Computed values

- CaGaON (Pca2₁, no. 29): HSE06 volume per atom 14.0 Å³/atom
- SrNiSnGe₂ (I4mm, no. 107): PBEsol volume per atom 20.5 Å³/atom
- α-tungsten hexachloride: r2SCAN+rVV10 volume per atom 24.8 Å³/atom [measured: volume = 25.50 Å³/atom (diffraction)]
- Li₂CdPuCl₈ (P2/m, no. 10): r2SCAN+U volume per atom 24.8 Å³/atom
- Sc₄IrZn₂Al (R-3m, no. 166): r2SCAN volume per atom 18.1 Å³/atom
- K3PdH3 (P42/mnm): r2SCAN volume per atom 21.1 Å³/atom [measured: volume = 21.54 Å³/atom (diffraction)]
- WAg₂Ni₂ (C2/m, no. 12), (001) plane strained biaxially by -3%: PBEsol volume per atom 13.8 Å³/atom
- C7H5BrO3 (P-1): r2SCAN+rVV10 volume per atom 10.9 Å³/atom [measured: volume = 11.01 Å³/atom (173 K, diffraction)]
- NaV₂AsO₈ (C2/m, no. 12): r2SCAN volume per atom 12.9 Å³/atom
- Ta₁₂CoRh₃ (Fm-3, no. 202): PBEsol volume per atom 16.5 Å³/atom
- CoNi (Pmma): r2SCAN volume per atom 10.6 Å³/atom
- RhPt₂Cu (Cmmm, no. 65): r2SCAN volume per atom 14.0 Å³/atom
- HgIn4Sb4Se (R3m), +1.6% uniaxial strain along [11-20]: PET-OMat-S (machine-learned potential) volume per atom 35.8 Å³/atom
- ScHfZr₃ (Cm, no. 8): r2SCAN volume per atom 23.2 Å³/atom
- CsLiMnTe₂ (I-4m2, no. 119): r2SCAN (remark: not the ground state) volume per atom 33.1 Å³/atom
- pyrite-type nickel diselenide: r2SCAN volume per atom 18.3 Å³/atom [measured: volume = 17.65 Å³/atom (diffraction)]
- ZrRuGa₂ (P2₁/m, no. 11): r2SCAN volume per atom 16.5 Å³/atom
- ordered Mg₀.₇₅Hg₀.₂₅S (P-43m, no. 215): PBEsol+D4 volume per atom 22.8 Å³/atom
- Pb2Sn2ZnTe5 (P3m1): HSE06 volume per atom 33.3 Å³/atom
- Ti₄PdZn₅ (P4/mmm, no. 123): r2SCAN volume per atom 15.1 Å³/atom
- Zr₄InO₂Se (P-6m2, no. 187): PBEsol volume per atom 16.4 Å³/atom
- NaSm₃SiS₇ (P6₃, no. 173): r2SCAN volume per atom 21.3 Å³/atom
- LaCuOTe (P4/nmm): PBEsol volume per atom 19.6 Å³/atom
- In₂Al₂PAs₃ (Cmm2, no. 35), (001) plane strained biaxially by +1.5%: r2SCAN volume per atom 25.1 Å³/atom
- ordered Hf₀.₅Zr₀.₅Se₅ (Amm2, no. 38), (001) plane strained biaxially by -2.4%: r2SCAN+rVV10 volume per atom 25.1 Å³/atom
- GdNi₉In₂ (P4/mbm, no. 127): r2SCAN volume per atom 13.4 Å³/atom
- NaAuTe (P6₃mc, no. 186): HSE06 (remark: doubtful) volume per atom 26.8 Å³/atom [measured: NaAuTe (P63/mmc): volume = 25.54 Å³/atom (diffraction)]
- Ni₃Sn (P6₃/mmc, no. 194), (10-10) plane strained biaxially by -0.8%: PBEsol volume per atom 12.3 Å³/atom [measured: unstrained Ni3Sn (P63/mmc): volume = 12.89 Å³/atom (diffraction)]
- Zr₂Ir₂Zn (Immm, no. 71): r2SCAN volume per atom 17.9 Å³/atom
- Rb₂SF₆ (Fm-3m, no. 225): r2SCAN volume per atom 17.2 Å³/atom
- Rh6GaAl5 (Cmmm): r2SCAN volume per atom 13.2 Å³/atom
- CoNi2Ga3 (P4/mmm): OFR2 volume per atom 11.6 Å³/atom